Calculations on selenium replacing bromine (site 1 of 4) in molybdenum(III) bromide in No. 59 (site fraction 1/24) with r²SCAN+rVV10 yield a cell length a of 6.112 Å, a length of lattice vector b of 11.36 Å, a lattice parameter c of 6.590 Å, an average of the 2 shortest interatomic distances from the doping site of 2.444 Å and a volumetric strain based on volume per atom of -0.441 %.

With r²SCAN, we obtain for Ti2ZnN in No. 194 ((0001) biaxial strain, ε = +1%) a cell length a of 3.034 Å, a lattice parameter c of 13.24 Å, a crystal density of 5.508 g cm⁻³, an average nearest-neighbor distance ⟨dNN⟩ of 2.259 Å, a distance from nitrogen to the closest atom in its first coordination shell of 2.076 Å and a maximum first-shell N–neighbour separation r_max of 2.076 Å.

With r²SCAN+D4, we obtain for Na2ZnGe2Se6 in No. 140 a cell length a of 7.770 Å and a lattice parameter c of 18.750 Å. Experiment gives it a = 7.757, c = 18.734 Å (293 K, diffraction).

With r²SCAN+rVV10, we obtain for CuAg3Mo2Te8 in No. 22 a cell length a of 11.85 Å, a length of lattice vector b of 12.02 Å, a lattice parameter c of 12.15 Å, a crystal density of 6.138 g cm⁻³, an average nearest-neighbor distance ⟨dNN⟩ of 2.606 Å and a distance from silver to the closest atom in its first coordination shell of 2.726 Å.

With HSE06, we obtain for sulfur replacing polonium in FrLiZnPo2 in No. 119 (site fraction 1/10) a cell length a of 4.584 Å, a lattice parameter c of 16.21 Å, an average of the 4 shortest interatomic distances from the doping site of 2.421 Å and a volumetric strain based on volume per atom of -2.506 %.

With rVV10, we obtain for MgGeF4 in No. 1 a cell length a of 4.783 Å, a length of lattice vector b of 5.611 Å, a lattice parameter c of 7.213 Å, a crystal density of 3.420 g cm⁻³, an average nearest-neighbor distance ⟨dNN⟩ of 1.945 Å and an average interlayer spacing of 6.257 Å.

With r²SCAN, we obtain for SnGe in No. 8 a cell length a of 14.36 Å, a length of lattice vector b of 4.322 Å and a lattice parameter c of 6.144 Å.

With r²SCAN, we obtain for 3R-ZrCl2 in R3m a cell length a of 3.404 Å and a lattice parameter c of 20.192 Å. As measured, ZrCl2 (R3m) has a = 3.382, c = 19.38 Å (diffraction).

Calculations on Sr4PbS5 in No. 139 with r²SCAN yield a cell length a of 4.265 Å, a lattice parameter c of 30.19 Å, a crystal density of 4.341 g cm⁻³ and an average nearest-neighbor distance ⟨dNN⟩ of 3.008 Å.

Calculations on Ba2InSbSe5 in No. 36 with BLYP yield a cell length a of 4.426 Å, a length of lattice vector b of 19.916 Å and a lattice parameter c of 13.654 Å. When it is measured, a = 4.305, b = 18.968, c = 13.034 Å (153 K, X-ray diffraction, on the paper's own axes).

With r²SCAN, we obtain for silicon replacing aluminum (site 4 of 4) in Al7N2As5 in No. 8 (site fraction 1/14) a cell length a of 6.386 Å, a length of lattice vector b of 26.50 Å, a lattice parameter c of 3.737 Å, an average of the 4 shortest interatomic distances from the doping site of 2.338 Å and a volumetric strain based on volume per atom of -0.692 %.